Simulation summary

r2SCAN meta-GGA predicts that Fe3Rh2 (R-3m, #166) has a volume of 13.1 Å³ per atom. vdW-DF-cx gives 1T-GeS2 (P-3m1) a volume of 19.5 Å³ per atom. In experiments on GeS2 (I-42d), the volume is 22.88 Å³/atom (diffraction). r2SCAN + SOC predicts that p-type transport in ordered Cd0.5Zn0.5SnAs2 (I-4, #82) (remark: The undoped crystal's own electrons and holes change the coefficient by 10 μV/K or more up to 10¹⁸ per cm³ at 300 K, up to 10¹⁹ at 600 K and up to 10²⁰ at 900 K, and the second set's often at heavier doping and lower temperature too. Those values, of which some even have their sign reversed, hang on the gap, and on giving electrons and holes the same relaxation time. r2SCAN usually makes a gap too narrow. HSE06 gives these bands a gap of 0.45 eV) has a Seebeck coefficient at 600 K (doping 1e+18 per cm³) of -44 μV/K, a Seebeck coefficient at 600 K (doping 1e+19 per cm³) of 243 μV/K, a Seebeck coefficient at 600 K (doping 1e+20 per cm³) of 188 μV/K and a Seebeck coefficient at 600 K (doping 1e+21 per cm³) of 77 μV/K. r2SCAN+DMFT at 600 K with J = 1.1 eV predicts that CoTa2O7 (I-4m2) (j: 1.1, double counting: following, bands: r2scan, kelvin: 600) has a magnetic ions' share of the states at the poorer edge of the gap by DMFT, taken as 0 if there is no gap or a wide band sets it of 0.00 %. r2SCAN meta-GGA predicts that alpha-trizinc divanadate has a mean Bader basin volume (Zn) of 8.5 Å³, a mean Bader basin volume (V) of 7.5 Å³ and a mean Bader basin volume (O) of 12.9 Å³. r2SCAN meta-GGA gives Ta2WRu5B2 (P4/mbm, #127) an electrons per atom (filled shells, Ta 5d) of 3.7, a band centre from the Fermi level (filled shells, Ta 5d) of -3.24 eV, an electrons per atom (filled shells, W 5d) of 4.7, a band centre from the Fermi level (filled shells, W 5d) of -3.73 eV, an electrons per atom (filled shells, Ru 4d) of 7.2 and a band centre from the Fermi level (filled shells, Ru 4d) of -3.65 eV. r2SCAN+rVV10 predicts that a SrGa2Te4(010) (Cccm)/MgAl2C2(0001) (P-3m1) junction has a work of separation of 0.46 J/m², a shortest distance across of 2.99 Å and an interface dipole of -0.37 eV. r2SCAN meta-GGA predicts that Cs2Na2IrO4 (C2/m) has a formation energy of -1.40 eV per atom. r2SCAN meta-GGA predicts that the 119Sn Mössbauer parameters of Au3SnBi (P21/c, #14) has an isomer shift against CaSnO3 or SnO2 (Sn) of 2.53 mm/s, a quadrupole splitting (Sn) of 0.51 mm/s, a field gradient Vzz (Sn) of -6.02 ×10²¹ V/m² and a field gradient's asymmetry (Sn) of 0.34. r2SCAN+rVV10 gives Ca8Sb5As (I-4) a bulk modulus of 44 GPa. HSE06 hybrid DFT gives SrNiTiS3 (P21/m, #11) a calculated band gap of 1.03 eV. DFT-LDA predicts that RbLaSe2 (R-3m) has a volume of 31.8 Å³ per atom. Experimentally, it has a volume of 33.60 Å³/atom (153 K, diffraction). r2SCAN meta-GGA gives chalcostibite CuSbS2 (Pnma) a lowest optical phonon at the zone centre (negative if imaginary) of 35.21 cm⁻¹, a mean lattice thermal conductivity at 300 K of 3.156 W/(m K) and a mean lattice thermal conductivity at 300 K with a single isotope of each element of 3.165 W/(m K). As measured, CuSbS2 (Pnma) has a thermal conductivity of 1.5 W/(m K) (300 K). r2SCAN+rVV10 with HSE06 band edges predicts that Si at the Ga position (SiGa) in InGa2Sb3 (Cc, #9) (Wyckoff site 4a, (x, y, z) = (0.0, 0.42, -0.0), atomic chemical potentials minimizing the defect formation energy) has a formation energy with Fermi level in mid gap of 0.69 eV. PBEsol+D3(BJ) predicts that a neutral missing Te atom (VTe) in LiLuTe2 (P-3m1, #164) (36-site supercell) (remark: doubtful: the moment doesn't fit the electron count, so bands are partly filled on this k-mesh) has a net spin moment of the cell of 0.955 μB and a largest spin moment on one atom of 0.220 μB. r2SCAN+rVV10 predicts that Cs3Au2Br7 (I4/mmm, #139) has a permittivity at 633 nm (ε1) of 0.46 and a permittivity at 633 nm (ε2) of 1.1. rev-vdW-DF2 gives Bi4GeTe7 (P-3m1, #164) a lattice constant a of 4.390 Å and a lattice constant c of 24.063 Å. When it is measured, a = 4.36 Å (GeSb4Te7 type, trigonal). HSE06 hybrid DFT gives CsRh(HF2)F4 (P-1, #2) a calculated band gap of 2.60 eV. DFT-LDA predicts that InAs (indium monoarsenide) (Fm-3m, #225) (keeping the InSb lattice) has a density of states within about 0.2 eV of the Fermi level of 0.725 states/eV per atom and a mean Fermi velocity of 7.689 10⁵ m/s. PET-OMat-S (machine-learned potential) predicts that Pb at the Cd position (PbCd) in CdCN2 (cadmium carbodiimide) (R-3m, #166) (1-in-13 replacement) has a substitution energy of 0.33 eV. r2SCAN meta-GGA gives Mg2ZnGa9 (P4/mmm, #123) a unscreened plasma energy of free electrons of 9.00 eV, a least unscreened plasma energy over polarisations of 8.42 eV, a lowest plasmon of 13.70 eV, a plasmonic quality −ε1/ε2 at 633 nm of 2.4, a sunlight absorbed by an opaque piece of 10 % and a daylight through a 10 nm film of 9 %. r2SCAN meta-GGA predicts that BaMg2Au2Sn2 (R-3m) has a shear modulus of 25.5 GPa, a Young's modulus of 66.2 GPa, a Poisson ratio of 0.30, a density of 7.73 g/cm³, a hydrostatic bulk modulus of 52.7 GPa and a universal anisotropy index of 3.7. LAK gives TaSe2H (R3m) a calculated smallest direct gap of 2.632 eV. r2SCAN meta-GGA predicts that Si on Hf's site next to Si on Hf's site in HfSiO4 (I41/amd) (remark: some electrons of Si_Hf–Si_Hf(-4) may be the host's own; Si_Hf–Si_Hf(-4) may not be converged) has a transition level above valence band (-2/-4) of 5.91 eV. r2SCAN meta-GGA predicts that HfZrCoIr (F-43m) has an interband ε2 (3 eV) of 15 and an interband ε2 (5 eV) of 13. r2SCAN + SOC predicts that CaZrN2 (R-3m) (remark: The undoped crystal's own electrons and holes change the coefficient by 10 μV/K or more up to 10¹⁸ per cm³ at 900 K, and the second set's often at heavier doping and lower temperature too. Those values hang on the gap, and on giving electrons and holes the same relaxation time. r2SCAN usually makes a gap too narrow. HSE06 gives these bands a gap of 1.38 eV) has a undoped conductivity over relaxation time (a, 600 K) of 0.0029 ×10¹⁸ per Ω m s, a undoped conductivity over relaxation time (a, 900 K) of 0.077 ×10¹⁸ per Ω m s, a undoped conductivity over relaxation time (c, 600 K) of 0.0023 ×10¹⁸ per Ω m s and a undoped conductivity over relaxation time (c, 900 K) of 0.061 ×10¹⁸ per Ω m s. r2SCAN meta-GGA predicts that Ca3TaN3 (Cmcm, #63) (T/K = 600) has a lattice thermal conductivity of 2.8 W/(m K), an isotopically pure lattice thermal conductivity of 2.8 W/(m K), a lattice thermal conductivity in 100 nm grains of 2.2 W/(m K), a lattice thermal diffusivity of 1.2 mm²/s, an isochoric heat capacity of 2.30 MJ/(m³ K) and a heat capacity weighted anharmonic linewidth percent of frequency of 4.7. r2SCAN meta-GGA predicts that Zr10MnBi5 (I422, #97) has a largest spin moment within a sphere of 3.77 μB. MS2 predicts that HfTa2Ru3 (P4/mmm) (on the lattice of HfZr2Ru3) has a density of states within about 0.2 eV of the Fermi level of 1.308 states/eV per atom. r2SCAN meta-GGA predicts that Ca3Ga3Al (C2/m) has an elastic constant (C46) of 4.2 GPa. r2SCAN with HSE06 band edges predicts that Mg vacancy in wolframite-type MgWO4 (P2/c) (remark: further charges may be stable) has a transition level above valence band (+4/+3) of 0.07 eV, a transition level below conduction band (+4/+3) of 4.77 eV, a transition level above valence band (+3/+2) of 0.72 eV, a transition level below conduction band (+3/+2) of 4.13 eV, a transition level above valence band (+2/-1) of 1.27 eV and a transition level below conduction band (+2/-1) of 3.58 eV. r2SCAN meta-GGA gives MgTiPt2 (P4/mmm, #123) a permittivity at 633 nm (ε1) of -8.0 and a permittivity at 633 nm (ε2) of 19.